{"formula": "Tl2C4O2N2H2S (P21/c, Z = 4, 300 K, diffraction)", "source": "experimental", "unit cell volume [Å³]": 741.3}
{"formula": "MoS2 (2H, P63/mmc, 6 atoms per cell)", "source": "experimental", "unit cell volume [Å³]": 105.7}
{"formula": "CdH4C6S2N4 (P21/m, Z = 2, 293 K, diffraction)", "source": "experimental", "unit cell volume [Å³]": 485}
{"formula": "Al (Fm-3m, 4 atoms per cell)", "source": "experimental", "unit cell volume [Å³]": 66.23}
{"formula": "Nd2MgCu2 (P4/mbm, Z = 2, diffraction)", "source": "experimental", "unit cell volume [Å³]": 232.6}
{"formula": "RuO2 (P42/mnm, 6 atoms per cell, time-of-flight powder neutron diffraction)", "source": "experimental", "unit cell volume [Å³]": 62.64}
{"formula": "Cd2H5C2S2N5O8 (P-1, Z = 2, 293 K, diffraction)", "source": "experimental", "unit cell volume [Å³]": 507.2}
{"formula": "CsBrO3 (R3m, hexagonal axes, 15 atoms per cell, 298 K, X-ray powder diffraction)", "source": "experimental", "unit cell volume [Å³]": 301.7}
{"formula": "TlCuZrS3 (Cmcm, 24 atoms per cell, single crystal, single-crystal X-ray diffraction)", "source": "experimental", "unit cell volume [Å³]": 509.8}
{"formula": "La3MnBi5 (P63/mcm, Z = 2, 193 K, diffraction)", "source": "experimental", "unit cell volume [Å³]": 530.2}
{"formula": "Fe4O5 (Fe4O5-I, CaFe3O5-type orthorhombic, Cmcm, 36 atoms per cell, single crystal, 293 K, single-crystal XRD)", "source": "experimental", "unit cell volume [Å³]": 356.5}
{"formula": "Rb2NaVF6 (elpasolite, Fm-3m, Z = 4, powder diffraction)", "source": "experimental", "unit cell volume [Å³]": 607.2}